r²SCAN+rVV10 gives orthorhombic MnMgS2 (space group Pmma) a maximum magnetic moment on an individual atom of 4.30 μB, a saturation magnetization of 0.00 T and an energy advantage of parallel spin alignment over the best alternative arrangement of -139 meV per magnetic atom.
DFT (PBEsol) gives cubic NbV (space group Pm-3m) a DOS within ~0.2 eV of E_F of 1.784 states/eV per atom and a mean Fermi speed of 4.198 10⁵ m/s.
PET-OMAD-S (machine-learned potential) predicts that trigonal CuTi (space group P3m1) has a heat of formation of 0.06 eV atom⁻¹. In experiments on CuTi (P4/nmm), the formation enthalpy is -22.25 kJ/mol (calorimetry).
DFT (r2SCAN) gives trigonal Ta2FeS6 (space group P-3) a maximum magnetic moment on an individual atom of 3.41 μB, a saturation magnetization of 0.00 T and an energy advantage of parallel spin alignment over the best alternative arrangement of -14 meV per magnetic atom.
r²SCAN+D4, averaged at 300 K gives monoclinic Sb2OSeS (space group C2/m) a ⟨m_h*⟩ of 1.16 m₀.
r²SCAN+rVV10 predicts that Mn2PN3 (space group Cc) has a maximum magnetic moment on an individual atom of 3.73 μB, a saturation magnetization of 0.00 T and an energy advantage of parallel spin alignment over the best alternative arrangement of -446 meV per magnetic atom.
r²SCAN+rVV10 gives orthorhombic Ni2Li2KN2 (space group Cmmm) a volume of 14.2 Å³/atom.
DFT (PBEsol) predicts that orthorhombic Pd3NaSi2 (space group Imma) has a density ρ of 6.80 g/cm^3 and a density of states at the Fermi energy of 0.23 per eV per atom. As measured, Pd3NaSi2 (orthorhombic, Imm2) has a density of 6.68 g/cm³ (directly measured, not X-ray density).
DFT (r2SCAN) predicts that CaAg5P (space group I4/mmm) has a phonon-limited resistivity along the most conductive direction at 300 K of 18.00 μΩ-cm, a ρ_max/ρ_min over crystal directions of 7.04, a ρ_ph(77 K) from Ziman's formula with r2SCAN of 4.46 μΩ-cm, a temperature coefficient of the phonon-limited resistivity at 300 K in r2SCAN of 0.355 % per K, a τ_Drude (300 K, r2SCAN) of 16.2 fs and a r2SCAN plasma frequency of 3.47 eV.
DFT (PBE) gives orthorhombic GdCs5S4 (space group P2_12_12) a maximum magnetic moment on an individual atom of 6.90 μB, a saturation magnetization of 0.18 T and an energy advantage of parallel spin alignment over the best alternative arrangement of 0.0 meV per magnetic atom.
r²SCAN+rVV10 gives monoclinic Ce4H7N7 (001) (space group Cm) a surface energy σ of 0.32 J/m^2.
DFT (r2SCAN) gives orthorhombic manganese chromate (space group Cmmm) a heat of formation of -2.08 eV atom⁻¹.